Calculated properties

r2SCAN predicts that monoclinic AgCuSe2 (C2/m, monoclinic) has an atomic volume of 20.7 Å³/atom.
r2SCAN+rVV10 predicts that monoclinic Ba2PdSb2 (C2/m, monoclinic) has an atomic volume of 33.5 Å³/atom.
r2SCAN gives tetragonal K2NaVO8 (I-42m, tetragonal) an atomic volume of 13.2 Å³/atom.
PBEsol gives chalcopyrite CuGaS2 (I-42d) (-0.75% uniaxial strain along [100]) an atomic volume of 18.3 Å³/atom. When unstrained CuGaS2 (I-42d) is measured, the volume is 18.75 Å³/atom (diffraction).
r2SCAN predicts that tetragonal UNSe (P4/nmm, tetragonal) has an atomic volume of 17.4 Å³/atom.
PBEsol gives orthorhombic V3GeN (Cmcm, orthorhombic) (biaxially strained by +3.6% in the (001) plane) an atomic volume of 12.0 Å³/atom.
r2SCAN+rVV10 predicts that orthorhombic Na6HgTe4 (Imm2, orthorhombic) has an atomic volume of 29.8 Å³/atom.
r2SCAN predicts that rhombohedral Li6WO6 (R-3, rhombohedral) has an atomic volume of 9.4 Å³/atom.
r2SCAN gives trigonal SrPbLa8Si6O26 (P3, trigonal) an atomic volume of 14.2 Å³/atom.
r2SCAN predicts that NaNO2 (Imm2) has an atomic volume of 12.8 Å³/atom. When it is measured, the volume is 13.00 Å³/atom (30 K, diffraction).
HSE06+D3 predicts that monoclinic HfSn2S2Se4 (Cm, monoclinic) (ε_[010] = +1.6%, uniaxial) has an atomic volume of 25.7 Å³/atom.
r2SCAN predicts that tetragonal Na2HgGeSe4 (I-4, tetragonal) has an atomic volume of 28.9 Å³/atom.
HSE06 predicts that orthorhombic Zr6Mn2FeRh3 (Cmmm, orthorhombic) has an atomic volume of 16.7 Å³/atom.
r2SCAN predicts that monoclinic HoHP4O12 (P2_1/c, monoclinic) has an atomic volume of 12.7 Å³/atom. Experiment gives it a volume of 12.64 Å³/atom (296 K, diffraction).
r2SCAN predicts that tetragonal ErCoC (P4_2/mmc, tetragonal) (ε_[100] = -0.8%, uniaxial) (remark: doubtful) has an atomic volume of 14.6 Å³/atom.
r2SCAN predicts that monoclinic TiTaNb2Mo (P2_1/m, monoclinic) has an atomic volume of 17.2 Å³/atom.
HSE06 predicts that MnP-type PdSi (Pnma) (-1% biaxial strain in the (001) plane) has an atomic volume of 14.5 Å³/atom. In the lab, unstrained PdSi (Pnma) shows a volume of 14.65 Å³/atom (diffraction).
PBEsol predicts that Cr2InB2 (Cmmm) (+4.5% uniaxial strain along [010]) has an atomic volume of 10.8 Å³/atom.
HISS predicts that orthorhombic V6WFe (Amm2, orthorhombic) (biaxially strained by +1% in the (001) plane) has an atomic volume of 13.0 Å³/atom.
PET-OMat-S (machine-learned potential) gives CaMgGeSiN4 (P1) (2 + 2 superlattice) an atomic volume of 12.3 Å³/atom.
PBEsol gives BaRhO6Cl (P312) (remark: doubtful: two programs disagree under PBEsol) an atomic volume of 13.7 Å³/atom.
r2SCAN+rVV10 predicts that monoclinic La8P4S3 (C2/m, monoclinic) has an atomic volume of 28.1 Å³/atom.
r2SCAN+rVV10 predicts that triclinic C11H9Cl2NO5 (P-1, triclinic) has an atomic volume of 10.1 Å³/atom.
PBEsol gives scheelite-type barium molybdate (biaxially strained by +1.5% in the (001) plane) an atomic volume of 16.6 Å³/atom. In the lab, unstrained BaMoO4 (I41/a) shows a volume of 16.67 Å³/atom (298 K, diffraction).